[HSE06] hexagonal vanadium monosulfide (space group P6_3/mmc): computed least direct gap = 2.76 eV
[r2SCAN+rVV10] triclinic C13H13F3N2O4S (space group P-1): field gradient Vzz (S) = 3.08 ×10²¹ V/m², field gradient's asymmetry (S) = 0.11, quadrupole coupling size (S) = 5.18 MHz, highest NQR line (S) = 2.59 MHz
[r2SCAN] rhombohedral AgPd2Rh3Se8 (space group R3m): colour CIELAB (L*) = 74, colour CIELAB (a*) = -1, colour CIELAB (b*) = -1, colour CIELAB (C*) = 2
[r2SCAN] rhombohedral Zr3TiN4 (space group R-3m): bulk modulus = 266 GPa
[r2SCAN] monoclinic Ca3Ir2B (space group C2/c): interband ε2 (0.5 eV) = 45, interband ε2 (0.75 eV) = 27, interband ε2 (1 eV) = 19, interband ε2 (1.25 eV) = 18, interband ε2 (1.5 eV) = 17, interband ε2 (2 eV) = 8.6
[r2SCAN+rVV10] orthorhombic Na2CaMgSb2 (space group Pmc2_1): electrons per atom (filled shells, Sb 5s) = 1.8, band centre from the valence band top (filled shells, Sb 5s) = -8.60 eV, electrons per atom (filled shells, Sb 5p) = 4.9, band centre from the valence band top (filled shells, Sb 5p) = -1.63 eV
[r2SCAN] rhombohedral CsSrP (space group R-3m): volume = 40.5 Å³/atom
[r2SCAN] Nb4FeC2 (space group Cmcm): resistivity times mean free path along worst axis = 25.1 ×10⁻¹⁶ Ω m², spin polarisation of current = 9 %
[r2SCAN] monoclinic V2Se (space group C2/m): largest spin moment within a sphere = 1.61 μB
[r2SCAN+SOC] monoclinic Ca4Te2SeS (space group P2/m), holes: highest power factor over relaxation time (300 K) = 2.7 ×10¹⁰ W/(m K² s), highest power factor over relaxation time (600 K) = 9.2 ×10¹⁰ W/(m K² s), highest power factor over relaxation time (900 K) = 18 ×10¹⁰ W/(m K² s)
[r2SCAN+D3(BJ)] monoclinic lithium platinate (space group C2/m), 5 GPa: volume = 8.8 Å³/atom
[r2SCAN+U and HSE06] Mg2FeNbO6 (space group R3): static permittivity = 20.8
[r2SCAN+rVV10] Sc2GeTe4 (space group C2/m): mean phonon frequency (Sc) = 179 cm-1, mean phonon frequency (Ge) = 89 cm-1, mean phonon frequency (Te) = 97 cm-1
[HSE06] orthorhombic Sr2BiGaS5 (space group Cmc2_1): computed band gap = 2.29 eV
[GW (G0W0 from r2SCAN)] CuInSeS (space group I212121): computed band gap = 0.39 eV; vs lab value: CuInSeS (alloy, I-42d): band gap 1.2 eV
[r2SCAN] monoclinic CdReO4I (space group C2/m): field gradient Vzz (I) = -37.5 ×10²¹ V/m², field gradient's asymmetry (I) = 0.38, quadrupole coupling size (I) = 625 MHz, highest NQR line (I) = 182 MHz